{"compound": "monoclinic AgBO₂", "space_group": "C2/c, no. 15", "system": "electron carriers", "method": "r2SCAN + SOC", "Seebeck coefficient at 300 K (doping 1e+18 per cm³) [μV/K]": -471, "Seebeck coefficient at 300 K (doping 1e+19 per cm³) [μV/K]": -276, "Seebeck coefficient at 300 K (doping 1e+20 per cm³) [μV/K]": -109, "Seebeck coefficient at 300 K (doping 1e+21 per cm³) [μV/K]": -28}
{"compound": "cubic Pd₇As", "space_group": "Fm3̄m, no. 225", "method": "r²SCAN", "states at the Fermi level per eV per atom of its element (Pd 4d)": 1.32, "states at the Fermi level per eV per atom of its element (As 4s)": 0.064, "states at the Fermi level per eV per atom of its element (As 4p)": 0.45}
{"compound": "orthorhombic TaRhCu", "space_group": "Ama2, no. 40", "method": "r²SCAN", "mean Bader basin volume (Ta) [Å³]": 13.4, "mean Bader basin volume (Rh) [Å³]": 17.4, "mean Bader basin volume (Cu) [Å³]": 12.8}
{"compound": "orthorhombic BaAgP₃O₉", "space_group": "P2₁2₁2₁, no. 19", "method": "r²SCAN", "largest shear thickness coupling k2 [%]": 0.3, "largest clamped film e31f [C/m²]": 0.10, "largest harvesting figure [GPa]": 0.17}
{"compound": "monoclinic SmPO₄", "space_group": "P2₁/c, no. 14", "method": "GGA-PBE", "energy of formation [eV per atom]": -2.97, "experimental value": "formation enthalpy -1966 kJ/mol, or -3.396 eV/atom (monazite, powder, 298.15 K, high temperature drop solution calorimetry)"}
{"compound": "Ba2CaGa2As4", "space_group": "C2/m", "method": "HSE06 + SOC", "undoped Seebeck coefficient (best conducting, 300 K) [μV/K]": -881, "undoped Seebeck coefficient (best conducting, 600 K) [μV/K]": -480, "undoped Seebeck coefficient (best conducting, 900 K) [μV/K]": -341, "undoped Seebeck coefficient (second, 300 K) [μV/K]": 493, "undoped Seebeck coefficient (second, 600 K) [μV/K]": 415, "undoped Seebeck coefficient (second, 900 K) [μV/K]": 370}
{"compound": "TaO₂(110)/MgS(100)", "method": "r2SCAN+rVV10", "remark": "this method failed a lab check: work of separation", "work of separation [J/m²]": 0.84}
{"compound": "trigonal Ni₃Ga₂Al", "space_group": "P3̄m1, no. 164", "method": "r²SCAN", "states at the Fermi level per eV per atom of its element (Ni 3d)": 0.49, "states at the Fermi level per eV per atom of its element (Ga 4s)": 0.048, "states at the Fermi level per eV per atom of its element (Ga 4p)": 0.24, "states at the Fermi level per eV per atom of its element (Al 3p)": 0.22}